DFT results

InBi₃Te₆ (space group R3m) by r2SCAN+rVV10 shifted to the HSE06 gap -> calculated optical absorption onset relative to Eg 0.67 eV, direct absorption edge (α = 10 μm⁻¹) 1.37 eV, direct contribution to the absorption coefficient at 589 nm 57 per μm, theoretical maximum power conversion efficiency of a 0.5 μm thick solar cell from direct absorption 8.9 %
Ba4GeP (space group P4/mmm) by HSE06 -> volume per atom 40.4 Å³ per atom
CuVTi₂ (space group P4/mmm) by r²SCAN -> D(EF) 0.75 per eV per atom
IrTe6I3 (space group R-3c) by r2SCAN+rVV10 -> compression modulus 20 GPa
AlZnFe₇Zr₃ (space group R3m) by r²SCAN -> average Bader volume of Zr 14.5 Å3, average Bader volume of Fe 14.5 Å3, average Bader volume of Zn 14.9 Å3, average Bader volume of Al 12.7 Å3
I4/mmm OsAl2(001) on Pnma BiF3(010) by r2SCAN+rVV10 with HSE06 band edges -> VBO (OsAl₂ relative to BiF₃) 5.11 eV
Al₃PAsSb (space group Imm2) by MS0 (remark: doubtful) -> me* 0.36 m₀
Bi₂Ni₂HfMg (space group I4̄2d) by r²SCAN -> density-of-states mass of conduction electrons 1.9 m₀, effective density of states in the conduction band at 300 K 6.3e+19 cm⁻³, energy separation between the two lowest conduction bands 0.00 eV, hole mass 0.22 m₀, mh* (DOS) 0.22 m₀, effective density of states in the valence band at 300 K 2.5e+18 cm⁻³
Mg2SeTe (space group R3m), (11-20) surface, 10.9 Å film by revTPSS -> surface ionization potential 5.81 eV
TlZnSb (space group Pnma) by r2SCAN+rVV10 shifted to the HSE06 gap -> calculated optical absorption onset relative to Eg 0.32 eV, direct absorption edge (α = 10 μm⁻¹) 1.01 eV, direct contribution to the absorption coefficient at 589 nm 81 per μm, theoretical maximum power conversion efficiency of a 0.5 μm thick solar cell from direct absorption 6.8 %
V₄MgSe₈ (space group C2/m) by r²SCAN -> main component Vzz of the EFG tensor at Mg -0.62 ×10²¹ V/m², magnesium electric field gradient (EFG) asymmetry parameter 0.39, abs(CQ) for Mg 2.99 MHz, frequency of the uppermost Mg NQR line 0.872 MHz
Ga₂MgSSe₃ (space group P1) by GGA-PBEsol -> me* 0.19 m₀
C₁₉H₁₁NO₂ (space group Pc) by r2SCAN+rVV10 shifted to the HSE06 gap -> calculated optical absorption onset relative to Eg 0.00 eV, direct absorption edge (α = 10 μm⁻¹) 2.16 eV, direct contribution to the absorption coefficient at 589 nm 0.00 per μm, theoretical maximum power conversion efficiency of a 0.5 μm thick solar cell from direct absorption 19.8 %
HfP₂O₆F₂ (space group P3̄m1) by r2SCAN+rVV10 -> energy above the hull (EAH) 0.0 meV per atom, cohesive energy of the solid 5.98 eV/atom, crystallographic density Dx 4.26 g/cm^3, ΔHf (incl. SOC) -3.006 eV/atom
IrRhNi₆ (space group P6̄m2) by r²SCAN -> density of states at the Fermi level with spin-orbit coupling 1.35 per eV per atom, cohesive energy with SOC 4.85 eV/atom
NiIrCoAl (space group Pmmm) by GGA-PBEsol -> ΔEf -0.33 eV/atom
wurtz-kesterite SnCdAg₂S₄, tin on the cadmium site (Sn_{Cd}), at the allowed chemical potentials that minimize its formation energy by r2SCAN+rVV10 with HSE06 band edges (remark: further charges may be stable) -> defect formation energy of the +2 charge state for EF at the valence band edge -0.58 eV, defect formation energy of the +1 charge state for EF at the valence band edge 0.21 eV, defect formation energy of the 0 charge state for EF at the valence band edge 0.97 eV
C₁₃H₁₀F₃NO₂ (space group P1̄) by r2SCAN+rVV10 -> volume per atom 9.0 Å³ per atom
Pb₂Cs₂I₂Cl₃Br (space group Amm2) by r2SCAN+SOC -> me* 0.19 m₀
Cu2ScGaO4 (space group P-3m1), electrons by r2SCAN with spin–orbit coupling -> thermopower S with 1e+18 carriers/cm³ at 300 K -405 uV/K, thermopower S with 1e+19 carriers/cm³ at 300 K -215 uV/K, thermopower S with 1e+20 carriers/cm³ at 300 K -71 uV/K
Sr3In8Ge3 (space group Immm) by r²SCAN -> volume per atom 26.9 Å³ per atom
TiNbAlC (space group P63mc), spin-orbit: if heavy by linear response in r2SCAN -> EPC constant λ 0.22
GaSrGe (space group P6₃/mmc), neutral strontium vacancy (V_{Sr}), Sr-rich growth, Wyckoff site 2b at x = 0, y = 0, z = 0.25 by r²SCAN -> ΔEf 2.36 eV
Y3Pt4In7 (space group C2/m) by r²SCAN -> In 5p orbital occupancy per atom 2.2, barycentre of the filled part of the In 5p band referenced to the Fermi energy -3.36 eV
Cs3Bi2Br9 (space group P-3m1) by optB88-vdW -> a-axis length 7.935 Å, cell parameter along the c axis 9.855 Å [experiment: a = 7.967, c = 9.842 Å (layered vacancy-ordered perovskite, 300 K, powder XRD)]
TiBa₂S₄ (space group P2₁/m) by r2SCAN+rVV10 -> main component Vzz of the EFG tensor at Ti 1.26 ×10²¹ V/m², titanium electric field gradient (EFG) asymmetry parameter 0.45, abs(CQ) for Ti 7.51 MHz, frequency of the uppermost Ti NQR line 1.58 MHz
Ni₇GeSb₂ (space group I4/mmm) by r²SCAN -> ε1 at 633 nm -11, imaginary part of the dielectric function at 633 nm 17
NbTe3 (space group Cmcm) by r2SCAN+rVV10 -> small-sphere absorption in water over the 400–700 nm range 10 μm²/μm³, small-sphere absorption in water over the 700–1350 nm range 5.3 μm²/μm³
Al₃Zn₈Sr₃ (space group Immm) by r²SCAN -> free-carrier plasma energy without interband screening 4.03 eV, smallest principal value of unscreened ħω_p 2.98 eV, energy of the lowest plasmon mode 11.95 eV, quasi-static Q_LSPR (−ε1/ε2) at 633 nm 0.54, solar-weighted absorptance of an optically thick sample 30 %, luminous transmittance T_lum for a 10 nm thin film 20 %
Fd-3m LuRh2(110) on Pnma GdAlO3(100) by r2SCAN+rVV10 with HSE06 band edges (remark: this method failed a lab check: a barrier's change between two metals on one substrate; 4f levels left out) -> n-type barrier height 2.09 eV, p-type barrier height 4.75 eV
TlLiBr₄ (space group C2/m) by LDA -> ΔEf -1.20 eV/atom
C₁₄H₈N₂O₈ (space group Aea2) by r2SCAN+rVV10 -> C 2p orbital occupancy per atom 2.5, occupied C 2p band centre relative to the VBM -5.08 eV, H 1s orbital occupancy per atom 0.6, occupied H 1s band centre relative to the VBM -6.51 eV, O 2p orbital occupancy per atom 4.7, occupied O 2p band centre relative to the VBM -3.60 eV